{"formula": "HoO4N", "sg": "No. 54", "xc": "r2SCAN+rVV10", "V/N [Å³/atom]": 11}
{"formula": "(401) PtTa2Se7 surface", "sg": "No. 12", "case": "top layer a half-occupied layer of Se, then a half-occupied layer of Se, Se, a half-occupied layer of Se, a half-occupied layer of Se and Ta4Pt2", "xc": "r2SCAN+rVV10", "surface energy [J m-2]": 0.2}
{"formula": "Sc2SbS", "sg": "No. 62", "case": "interstitial sulfur diffusion, path: the easiest that leads in all three directions", "xc": "r2SCAN on a learned potential's paths", "Em (3D) [eV]": 1.10}
{"formula": "SnNiPd2", "sg": "No. 123", "xc": "HSE06", "computed band gap Eg [eV]": 0.0}
{"formula": "In2Ag2MgLa", "sg": "No. 164", "xc": "PBEsol", "V/N [Å³/atom]": 23}
{"formula": "AlAu2CaSi", "sg": "No. 119", "xc": "r²SCAN", "CIELAB lightness L*": 83, "CIE 1976 a* coordinate": -6, "CIE b*": 10, "chroma (C*ab)": 12}
{"formula": "CoSi2 on Si(110), with segregated As", "xc": "r²SCAN", "γ_int [J m-2]": 1.03}
{"formula": "Er2BaTe4", "sg": "No. 62", "xc": "r2SCAN+rVV10", "remark": "4f levels left out", "energy above hull (E_hull) [meV/atom]": 0.0, "calculated density [g/cm^3]": 6.75, "ΔHf (incl. SOC) [eV per atom]": -1.806}
{"formula": "MgCl2·4H2O", "sg": "No. 60", "xc": "r2SCAN+rVV10 shifted to the HSE06 gap", "refractive index n along [100] at λ = 589 nm": 1.52, "b-axis refractive index at 589 nm": 1.58, "nc(589 nm)": 1.58}
{"formula": "rhombohedral KHoS2(0001)/orthorhombic Ag2BaSnSe4(010) interface", "xc": "r2SCAN+rVV10", "work of separation [J m-2]": 0.233, "shortest nearest-neighbor distance across the interface [Å]": 3.34, "dipole-induced potential shift at the interface [eV]": -1.76}
{"formula": "YbNi2O4", "sg": "C2/m", "xc": "r²SCAN", "mean Ni-site bond distance (CN = 5) [Å]": 1.906}
{"formula": "RbThSe2F", "sg": "P21/m", "xc": "r2SCAN+rVV10", "magnitude of CQ(Th) [MHz]": 1358, "highest NQR transition frequency for Th [MHz]": 360, "electric field gradient Vzz at F [×10²¹ V/m²]": 1.15, "fluorine electric field gradient (EFG) asymmetry parameter": 0.72}
{"formula": "LuPrO3 perovskite", "xc": "r²SCAN", "Pr 5d orbital occupancy per atom": 1.2, "occupied Pr 5d band centre relative to the VBM [eV]": -2.37, "Lu 5d orbital occupancy per atom": 1.2, "occupied Lu 5d band centre relative to the VBM [eV]": -2.49, "Lu 4f orbital occupancy per atom": 14, "occupied Lu 4f band centre relative to the VBM [eV]": -1.39}
{"formula": "molybdenum dinitride", "sg": "No. 194", "xc": "r²SCAN", "V/N [Å³/atom]": 9}
{"formula": "LuAlO3", "sg": "Pnma", "xc": "r²SCAN", "max. phonon frequency [cm⁻¹]": 758, "frequency of the highest longitudinal optical (LO) mode at the Γ point [cm⁻¹]": 758, "average phonon frequency ⟨ω⟩ [cm⁻¹]": 402, "Debye temperature θD from the average phonon frequency [K]": 771, "maximum phonon gap width Δω_max [cm⁻¹]": 34, "vibrational zero-point energy [meV/atom]": 74.8}
{"formula": "ZnAg2SiTe4", "sg": "No. 121", "xc": "revTPSS", "ΔEf [eV per atom]": 0.0}
{"formula": "V5KSe8", "sg": "No. 8", "xc": "r²SCAN", "electric field gradient Vzz at K [×10²¹ V/m²]": -1.42, "potassium electric field gradient (EFG) asymmetry parameter": 0.96, "magnitude of CQ(K) [MHz]": 2.06, "highest NQR transition frequency for K [MHz]": 1.18}
{"formula": "cubic scandium trialuminide (110)/tetragonal silver indium sulfide (110) interface", "xc": "r2SCAN+rVV10", "shortest nearest-neighbor distance across the interface [Å]": 2.37, "dipole-induced potential shift at the interface [eV]": -1.18}
{"formula": "a-Ta12.2Zr9.7Hf9.4O68.7", "xc": "r2SCAN+rVV10", "remark": "a learned potential made the glass", "mass density (ρ) [g/cm^3]": 7.530, "tensile modulus [GPa]": 116.862, "mean cationic coordination number ⟨CN⟩": 6.161, "average nearest-neighbor bond length [Å]": 2.061, "per-atom formation energy [eV per atom]": -3.410}
{"formula": "rhombohedral perovskite LAO", "xc": "r²SCAN", "ε(0)": 27, "experiment": "static permittivity 24.32 (rhombohedral perovskite, 0.03 K, coplanar waveguide resonator frequencies)"}
{"formula": "SnHfZn2O6", "sg": "No. 14", "xc": "LDA", "remark": "doubtful: it includes the strain energy of another functional's geometry", "ΔEf [eV per atom]": -2.4}
{"formula": "Sc2YLi3Te6", "sg": "No. 12", "xc": "r2SCAN+rVV10", "ΔEf [eV per atom]": -1.4}
{"formula": "Hf3PbO", "sg": "Cmcm", "xc": "r²SCAN", "a-axis length [Å]": 3.264, "cell parameter along the b axis [Å]": 11.61, "c lattice constant [Å]": 9.531, "calculated density [g/cm^3]": 13.95, "mean nearest-neighbour (NN) spacing [Å]": 2.404, "minimum distance from Hf to its nearest neighbors [Å]": 2.210}
{"formula": "Ni3Dy2B6", "sg": "No. 65", "xc": "r²SCAN", "bulk modulus B0 [GPa]": 199}